Simulation summary

[r²SCAN] Ta2GeB [P63/mmc]: ΔE_hull = 69 meV/atom, E_coh = 7.05 eV atom⁻¹, total density of states (TDOS) at EF = 0.43 per eV per atom, γ_bare = 4.00 mJ/(mol K²), mass density = 12.6 g/cc, formation energy E_f calculated with spin–orbit coupling (SOC) = -0.554 eV atom⁻¹
[r²SCAN] TiCu5 [Cmmm]: ΔE_hull = 92 meV/atom, E_coh = 4.01 eV atom⁻¹, total density of states (TDOS) at EF = 0.72 per eV per atom, γ_bare = 10.14 mJ/(mol K²), mass density = 8.19 g/cc
[GGA-PBEsol] Ga2Te3 [Cc, No. 9]: lowest optical phonon frequency at Γ (imaginary shown as negative) = 34.06 1/cm, orientation-averaged linear thermal expansion coefficient αL(300 K) = 10.61 ppm/K, Grüneisen parameter at 300 K = 0.657, Cp at 300 K = 121.05 J/(mol K), entropy at 298.15 K = 217.60 J/(mol K) [measured: Ga2Te3 (F-43m): linear thermal expansion coefficient = 8.3 10⁻⁶/K (300 K), standard entropy = 222.7 J/(mol K) (298 K); Ga2Te3 (cubic zinc blende with disordered cation vacancies, F-43m): heat capacity = 125.1 J/(mol K) (powder, 298 K, Tian-Calvet and relaxation calorimetry)]
[r²SCAN+U] Cr3Cu3Li4O16Sb2 [Cm, No. 8]: ΔE_hull = 60 meV/atom, total density of states (TDOS) at EF = 0.10 per eV per atom, γ_bare = 6.7 mJ/(mol K²), mass density = 5.16 g/cc, formation energy E_f calculated with spin–orbit coupling (SOC) = -1.756 eV atom⁻¹